DFT results

| Compound | Space group | experiment | Method | Result |
|---|---|---|---|---|
| Cu₂Au₃Zn₄ | C2/m | - | DFT-r2SCAN | permittivity at 633 nm (ε1) -13; permittivity at 633 nm (ε2) 12 |
| zircon-type YbPO₄ | - | formation enthalpy = -3.346 eV/atom (powder, 298 K, oxide-melt drop solution calorimetry) | r2SCANh | formation energy -3.18 eV per atom |